Fr
First ionization energy: 4.07 eV

Ra
First ionization energy: 5.28 eV

Ac
First ionization energy: 5.38 eV

Th
First ionization energy: 6.31 eV

U
First ionization energy: 6.19 eV

Np
First ionization energy: 6.27 eV

Pu
First ionization energy: 6.03 eV

Am
First ionization energy: 5.97 eV

Cm
First ionization energy: 5.99 eV

Bk
First ionization energy: 6.20 eV